CsO4Br (F-43m)
functional: r2SCAN-L
V/N: 22.1 Å^3/atom
measured: CsO4Br (I41/amd): volume = 20.42 Å³/atom (diffraction)

titanium sulfide Ti₅S₂ (C2/c, No. 15)
functional: DFT-r2SCAN
V/N: 15.3 Å^3/atom

niobium nickel germanide NbNiGe (I4/mmm, No. 139)
functional: vdW-DF-cx
V/N: 14.1 Å^3/atom

AuAgK₂Rb₂P₂ (Pm, No. 6)
functional: PET-MAD-S 1.6 (machine-learned potential)
V/N: 29.5 Å^3/atom

YScZr₆Cu₄ intermetallic (Pmm2, No. 25)
functional: DFT-r2SCAN
V/N: 19.9 Å^3/atom

potassium gadolinium gold selenide KGdAuSe₃ (Cmcm, No. 63)
functional: r2SCAN+rVV10
V/N: 26.9 Å^3/atom

Hf₂ZnAl intermetallic (Pmmm, No. 47)
functional: DFT (LDA)
V/N: 17.3 Å^3/atom

GaAg₂BSSe₃ (P1, No. 1)
functional: DFT-r2SCAN
V/N: 21.0 Å^3/atom

C₆H₁₁NO₂ (P1̄, No. 2), [010] axis strained uniaxially by +1%
functional: rVV10
V/N: 7.7 Å^3/atom
measured: unstrained C6H11NO2 (P-1): volume = 8.07 Å³/atom (293 K, diffraction)

Ba₆NiAu intermetallic (P3̄1c, No. 163)
functional: PET-OMat-S (machine-learned potential)
V/N: 50.9 Å^3/atom

SrPd₂CuGa₄ intermetallic (R3̄m, No. 166)
functional: DFT-r2SCAN
V/N: 18.3 Å^3/atom

LiBaVF6 (C2)
functional: r2SCAN+U
V/N: 14.8 Å^3/atom